Within r2SCAN+U, La4Ni3O10 (I4/mmm) is found to have a dν/dP of the highest-wavenumber mode of 7.1 cm-1/GPa, a −∂ln ν/∂ln V for the topmost phonon mode of 1.94, a minimum Grüneisen coefficient of vibrational modes with wavenumbers of at least 50 cm-1 of 0.93 and a B of 177 GPa. In the lab, La4Ni3O10 (monoclinic trilayer Ruddlesden-Popper, P21/c) shows a bulk modulus of 188 GPa (powder, 300 K, high-pressure synchrotron XRD).
Within PET-OMat-S (machine-learned potential), magnesium boron nitride (P4/mmm, #123) ((001) biaxial strain, ε = -1%) is found to have a volume per atom of 10.7 Å³ per atom. Experimentally, unstrained Mg3BN3 (P63/mmc) has a volume of 12.46 Å³/atom (diffraction).